orthorhombic SrMgH4 (space group Cmc21); hybrid DFT (HSE06); theoretical least direct gap 4.27 eV; density 2.59 g/cm³; energy above competing phases -6 meV/atom
hafnium disulfide (HfS2), two-dimensional (2D) nanosheet, two layers, parallel, S over Hf; PET-MAD-S 1.6+D3(BJ) (machine-learned potential); binding energy of the two layers 0.304 J/m²
cubic Ru2AlSi (space group Fm-3m); DFT (PBE); net magnetic moment 0.00 μB/atom
rhombohedral thallium bismuth selenide (TlBiSe2) (space group R-3m); r2SCAN+rVV10; exfoliation energy 20.7 meV/Å²
C49 titanium disilicide; DFT (r2SCAN); spin polarisation of the current, negative for the minority spin 0.0 %
PtTe2 (space group P-3m1); DFT (PBEsol); density of states within about 0.2 eV of the Fermi level 0.412 states/eV per atom; mean Fermi velocity 5.823 10⁵ m/s; shear modulus (Hill average) 39.49 GPa; Young's modulus (Hill average) 99.17 GPa; elastic constant C11 166.1 GPa; elastic constant C12 55.17 GPa
TaInN2 (space group P3m1); DFT (LDA) (remark: doubtful: it includes the strain energy of another functional's geometry); formation energy -0.56 eV/atom
kotulskite (palladium monotelluride), -1.5% biaxial strain in the (0001) plane; DFT (r2SCAN); volume 21.5 Å³/atom; vs measured: unstrained PdTe (P63/mmc): volume 21.17 Å³/atom (diffraction)
SbTeI (space group P63mc); G₀W₀@r2SCAN (with r2SCAN's spin-orbit coupling added); theoretical least direct gap by G0W0 with spin-orbit coupling 0.88 eV; theoretical excess of the least direct gap over the band gap by G0W0 with spin-orbit coupling 0.02 eV
Ga2AlP3 (space group P3m1); DFT (PBEsol); lattice constant a 3.853 Å; lattice constant c 9.438 Å; density 3.548 g/cm³; mean distance to the nearest neighbour 2.357 Å
monoclinic IrSbAs (space group P21/c); DFT (r2SCAN); bulk modulus 149 GPa
rhombohedral La2Co14Zn3 (space group R3m); DFT (r2SCAN); density 8.32 g/cm³; energy above competing phases 76 meV/atom; cohesive energy 4.15 eV/atom; states at Fermi level 0.76 per eV per atom
rhombohedral CsAgF6 (space group R-3m); r2SCAN+rVV10; net magnetic moment 0.00 μB/atom
diamond (carbon), +2% biaxial strain in the (001) plane; GFN1-xTB (tight binding); mean electron effective mass 0.39 m_e; vs measured: unstrained C (diamond, Fd-3m): electron mass 0.386 m_e (single crystal, conductivity, time-resolved cyclotron resonance)
GaCo, (110) surface slab, about 12 Å thick, with Al for the outermost Ga; DFT (LDA); work function 5.09 eV
gray antimony (Sb), +2% biaxial strain in the (10-10) plane, other dimensions held; DFT (PBEsol) (remark: doubtful); density of states within about 0.2 eV of the Fermi level 0.071 states/eV per atom; Drude plasma energy (mean over directions) 2.387 eV
hexagonal Cs3Ho2F9 (space group P63/mmc); hybrid DFT (HSE06); density 4.38 g/cm³; energy above competing phases 109 meV/atom
B2 AlIr; DFT (PBEsol); formation energy -0.95 eV/atom; vs measured: formation enthalpy -185.5 kJ/mol, or -0.9613 eV/atom (powder, direct synthesis calorimetry)
rhombohedral NaScS2 (space group R-3m), temperature: 300, bands: hse06, carriers: holes, doping: 19; perturbation theory (r2SCAN); electronic permittivity, as AMSET was given it 5.5
zinc-blende boron phosphide (space group F-43m), +2.25% shear strain between [110] and [001]; revPBE; hole mass (harmonic mean over directions) 0.292 m_e
CeThN2BrCl (space group P4mm); DFT (r2SCAN); density 7.13 g/cm³; cohesive energy 5.87 eV/atom
trigonal Ti3SnC2 (space group P-3m1); a learned potential, which relaxed it where DFT didn't; volume, as a learned potential alone relaxes it 13.18 Å³ per atom; formation energy, as a learned potential alone relaxes it -0.821 eV per atom; energy above rivals, as a learned potential alone relaxes it 31 meV per atom
AlBP2 (space group R3m); DFT (PBEsol); shear modulus (Hill average) 72.20 GPa; Young's modulus (Hill average) 177.2 GPa; elastic constant C11 198.2 GPa; elastic constant C12 48.22 GPa; elastic constant C13 52.89 GPa
trigonal NbRe2 (space group P-3m1); DFT (PBEsol); density 16.68 g/cm³; mean distance to the nearest neighbour 2.709 Å; lattice constant a 4.424 Å; lattice constant c 2.733 Å; mean distance from the Re site to its 8 nearest neighbours 2.716 Å